DFT results

crystal & symmetry & case & experimental value & method & result \\
\hline
PdV$_4$S$_8$ & I-4m2, no. 119 & double counting: fixed, kelvin: 600 & - & PBEsol+DMFT at 600 K with a fixed double counting, paramagnetic & paramagnet's gap by DMFT 0.0 eV; mass enhancement by DMFT 1.9; electronic heat capacity coefficient γ by DMFT, per formula unit 75.3 mJ/(mol K²); paramagnet's largest lasting local moment along one axis by DMFT 0.9 μB; largest instantaneous local moment along one axis by DMFT 1.99 μB \\
MgGeP$_2$ & I-42d, no. 122 & - & - & at 0 K, r2SCAN & largest clamped Pockels coefficient r 3.54 pm/V; largest clamped n³r 86.1 pm/V; clamped n³r over the permittivity along the field in the best direction 8.12 pm/V \\
CoNiSi2 & Pmm2 & (110) surface, 6.6 Å film & - & DFT-PBE & mean distance to the nearest neighbour 2.312 Å; distance between the film's outermost nuclei 4.444 Å; shortest distance between two atoms 2.231 Å \\
CHA-framework SiO₂ (1 Ge, Cu sited at Ga) & - & - & - & r2SCAN-D4 & binding of CO 150 kJ/mol; binding of N2 69.7 kJ/mol; binding of CO2 40.0 kJ/mol; largest sphere that passes 3.1 Å \\
TaAl$_3$ & Cmmm, no. 65 & keeping the TaW$_3$ lattice & - & DFT-PBEsol & density of states within about 0.2 eV of the Fermi level 0.475 states/eV per atom; mean Fermi velocity 6.487 10⁵ m/s; Drude plasma energy (mean over directions) 6.421 eV; resistivity times mean free path, ρλ (mean over directions) 9.158 10⁻¹⁶ Ω m² \\
rosiaite-type CaSb$_2$O$_6$ & - & - & - & DFT-r2SCAN & mean electron effective mass 0.42 electron masses \\
Ca2BeN2 & I4/mmm & - & - & DFT-r2SCAN & net magnetic moment 0.00 μB per atom \\
Fe$_2$PO$_5$ & Imma, no. 74 & - & Fe2PO5 (α, Pnma): density 4.039 g/cm³ (single crystal) & DFT-PBEsol & lattice constant a 5.341 Å; lattice constant b 5.341 Å; lattice constant c 12.46 Å; density 4.162 g/cm³; mean distance to the nearest neighbour 1.732 Å \\
SrMg$_2$Pd$_2$ & I4/mmm, no. 139 & - & - & DFT-r2SCAN & net magnetic moment 0.00 μB per atom \\
CsGeSi$_4$B & Ama2, no. 40 & - & - & DFT-r2SCAN & density 3.85 g/cm³; energy above competing phases 167 meV/atom; cohesive energy 4.14 eV/atom; states at Fermi level 0.08 per eV per atom \\
Mn5Co8Al3 & R-3m & - & - & DFT-r2SCAN & volume 11.6 Å³ per atom \\
LiNiSb & P-43m, no. 215 & - & - & DFT-r2SCAN & density 6.06 g/cm³; cohesive energy 3.33 eV/atom; states at Fermi level 0.521 per eV per atom \\
KMgPO4 & I-4 & - & - & DFT-HSE06 & formation energy -2.58 eV per atom \\
Li$_6$S$_2$HCl & C2, no. 5 & - & - & HSE06@PBE & calculated band gap 4.27 eV \\
Tl$_2$MnFe$_2$S$_5$ & Imm2, no. 44 & - & - & DFT-r2SCAN & net magnetic moment 0.00 μB per atom \\
Ca$_2$BCF$_3$ & Cmce, no. 64 & - & - & r2SCAN+rVV10 & formation energy -2.91 eV per atom \\
cubic Rb$_3$Sb & Fm-3m, no. 225 & - & - & DFT-r2SCAN & volume 43.2 Å³ per atom \\
BeMoN$_2$ & P6$_3$/mmc, no. 194 & - & - & DFT-r2SCAN & density 6.68 g/cm³; cohesive energy 5.49 eV/atom \\
La$_2$Al$_4$H & P-4m2, no. 115 & - & - & DFT-r2SCAN & largest atomic moment 0.07 μB; magnetisation 0.06 T; size of the spin polarisation at Fermi level 34 % \\
SrCAs$_2$ & R-3m, no. 166 & - & - & rev-vdW-DF2 & mean electron effective mass 0.23 electron masses \\
NaInO$_2$ & R-3m, no. 166 & -2.25% axial strain in the [0001] direction & - & PBEsol on HSE06 bands+SOC & electron mobility at 300 K (mean over directions) 211.5 cm²/(V s); electron mobility at 300 K (along the stress) 169.3 cm²/(V s); electron mobility at 300 K (across the stress, on average) 232.6 cm²/(V s) \\
TaWGe$_2$Si$_2$ & - & slab model of the (100) surface, ca. 8 Å thick, in the ordered crystal's own setting, outermost Ge sites occupied by Pt & - & rev-vdW-DF2 & work function 5.06 eV \\
Rb$_2$PtH$_3$I$_3$ & P31m, no. 157 & - & - & r2SCAN+rVV10 & density 4.79 g/cm³; energy above competing phases 18 meV/atom; cohesive energy 2.91 eV/atom \\
L21 ScCo$_2$Ge & - & - & - & DFT-PBE & largest atomic moment 0.63 μB; magnetisation 0.23 T; size of the spin polarisation at Fermi level 90 %; lead of parallel spins over the best other order 21 meV per magnetic atom \\
L10 PtZn & - & - & volume 14.40 Å³/atom (diffraction) & DFT-PBE & volume 14.6 Å³ per atom \\
beta-LiAl & Fd-3m & -2% biaxial strain in the (001) plane & unstrained LiAl (δ, cubic, Fd-3m): density 1.725 g/cm³ & DFT-PBEsol & density 1.821 g/cm³; mean distance to the nearest neighbour 2.720 Å; shortest distance from Al to its first shell of neighbours 2.720 Å; longest distance from Al to its first shell of neighbours 2.720 Å; strain normal to the (001) plane 2.090 % \\
ScCuBe$_2$ & R-3m, no. 166 & - & - & linear response in r2SCAN & electron-phonon coupling λ 0.44 \\
ScInN2 & P4/mmm & - & - & DFT-HSE06 & calculated band gap 1.70 eV \\
orthorhombic OsB$_2$ & - & +1.2% biaxial strain parallel to (010) & - & DFT-PBEsol & density of states within about 0.2 eV of the Fermi level 0.214 states/eV per atom; Drude plasma energy (mean over directions) 4.567 eV; resistivity times mean free path, ρλ (mean over directions) 14.71 10⁻¹⁶ Ω m²; energy relative to the unstrained cell 5.525 meV/atom; mean in-plane stress, positive in tension 7.846 GPa \\
body-centered cubic Ta & - & +0.5% biaxial strain parallel to (001) & unstrained Ta (Im-3m): density 16600 kg/m³ (at STP) & DFT-PBEsol & density 16.96 g/cm³; mean distance to the nearest neighbour 2.845 Å; shortest distance from Ta to its first shell of neighbours 2.845 Å; longest distance from Ta to its first shell of neighbours 2.845 Å; strain normal to the (001) plane -0.571 % \\
N$_3$S$_4$Cl & Cmcm, no. 63 & - & - & r2SCAN+D4 & volume 19.8 Å³ per atom \\
Cd(OH)Cl·4H2O & P1 & - & - & r2SCAN+rVV10 & calculated least direct gap 3.88 eV \\